formula, symmetry, system, functional, remark, result, experiment
CaZn11Ge, No. 12, -, r2SCAN, -, permittivity at 633 nm (ε1) -24; permittivity at 633 nm (ε2) 34, -
Cd3Zn4S7, Cm, "neutral Cd vacancy (site 1 of 3), 28-atom cell", r2SCAN, -, mean outward shift of the defect site's first shell of neighbours -0.146 Å; largest shift of a host atom 0.198 Å, -
Bi2TeS2, No. 160, -, HSE06+D3, without spin-orbit coupling, calculated band gap 0.90 eV, -
MgV2O5, Cmcm, -, PBEsol+U, without LO-TO splitting, highest zone-center phonon frequency 1009 cm⁻¹, highest zone-centre phonon 1002 cm⁻¹ (Raman scattering)
Ca2Ir2Si, No. 15, hole carriers, HSE06+SOC, -, Seebeck coefficient at 600 K (doping 1e+18 per cm³) -8 μV/K; Seebeck coefficient at 600 K (doping 1e+19 per cm³) -8 μV/K; Seebeck coefficient at 600 K (doping 1e+20 per cm³) -9 μV/K; Seebeck coefficient at 600 K (doping 1e+21 per cm³) -9 μV/K, -
RbBa4Sb3O, No. 140, -, r2SCAN+SOC, "The undoped crystal's own electrons and holes change the coefficient by 10 μV/K or more up to 10¹⁸ per cm³ at 900 K, and the second set's often at heavier doping and lower temperature too. Those values hang on the gap, and on giving electrons and holes the same relaxation time. r2SCAN usually makes a gap too narrow. HSE06 gives these bands a gap of 1.51 eV", undoped Seebeck coefficient with scattering by density of states (600 K) 114 μV/K; undoped Seebeck coefficient with scattering by density of states (900 K) -174 μV/K, -
Ba2MoO4, Immm, -, r2SCAN+U, -, formation energy -2.72 eV per atom, -
La3Cu3Bi4, I-43d, "interstitial La, in the growth that favours it most", r2SCAN+rVV10 with HSE06 band edges, further charges may be stable, formation energy with Fermi level at valence band top (charge +4) 5.14 eV; formation energy with Fermi level at valence band top (charge +3) 5.40 eV, -
Pd3Pt2Ga2, No. 12, -, r2SCAN, -, elastic constant (C44) 39.9 GPa; elastic constant (C55) 35.1 GPa; elastic constant (C66) 75.4 GPa; elastic constant (C15) -25.5 GPa; elastic constant (C25) 14.0 GPa; elastic constant (C35) 20.2 GPa, -
C6H6N4O4, No. 2, -, r2SCAN+rVV10, -, "electrons per atom (filled shells, C 2p) 2.5; band centre from the valence band top (filled shells, C 2p) -5.47 eV; electrons per atom (filled shells, H 1s) 0.5; band centre from the valence band top (filled shells, H 1s) -7.16 eV; electrons per atom (filled shells, O 2p) 4.4; band centre from the valence band top (filled shells, O 2p) -3.90 eV", -
TaOBrCl2, No. 12, -, r2SCAN+rVV10, -, volume 23.8 Å³ per atom, -
1L GaTe on a Nb2CS2 electrode, -, -, r2SCAN+rVV10, -, unrelaxed work of separation 0.272 J/m²; spacing 3.446 Å; work function of the contact 5.941 eV; change of vacuum level on adding the sheet -0.678 eV, -
Pb2Nb2O3(SeO3)4, No. 15, -, r2SCAN0, -, lattice constant a 26.506 Å; lattice constant b 7.039 Å; lattice constant c 7.665 Å; cell angle β 94.53 degrees, -
C16H22CdN4O8, No. 2, -, r2SCAN+SOC, -, r2SCAN gap with the coupling 2.24 eV, -
Ga5P2As2Sb, I-4m2, -, GFN1-xTB (tight binding), -, lowest optical phonon at the zone centre (negative if imaginary) 35.61 cm⁻¹, -
In6AlAs6Sb, No. 160, fixed In6AlP6Sb cell, HSE06, -, calculated band gap 0.27 eV, -
Y3InZn2, No. 123, -, r2SCAN, -, volume 23.9 Å³ per atom, -
BaI2·2H2O, C2/c, -, r2SCAN, -, mean on site force constant (Ba) 59 N/m; mean on site force constant (O) 549 N/m; mean on site force constant (H) 266 N/m; mean on site force constant (I) 35 N/m, -
YP3O9, P21/m, "(001) surface, ending in YO over O and P, from the bulk band edges", HSE06, -, surface ionization energy 7.79 eV, -
Pd5SnTe, No. 123, -, r2SCAN, -, "electrons per atom (filled shells, Te 5s) 1.7; band centre from the Fermi level (filled shells, Te 5s) -13.01 eV; electrons per atom (filled shells, Te 5p) 4.1; band centre from the Fermi level (filled shells, Te 5p) -5.00 eV", -
SrInAl, No. 46, -, r2SCAN, -, plasma frequency 2.58 eV; rms Fermi velocity 5.75 ×10⁵ m/s; resistivity times mean free path 46.1 ×10⁻¹⁶ Ω m²; lowest plasma frequency 2.14 eV; highest plasma frequency 3.10 eV; resistivity times mean free path along best axis 33.1 ×10⁻¹⁶ Ω m², -
AgSnSb, No. 216, -, PBEsol+D3, -, longitudinal speed of sound in a polycrystal 3.448 km/s; transverse speed of sound in a polycrystal 1.364 km/s; elastic Debye temperature 158.0 K, -
tetragonal LaOF, P4/nmm, -, "PBEsol ΔSCF, scaled to measurement", -, estimated energy of Ce³⁺'s lowest 4f-5d absorption 3.62 eV, -
InAlTe2, I4/mcm, -, r2SCAN+rVV10, -, volume 30.3 Å³ per atom, -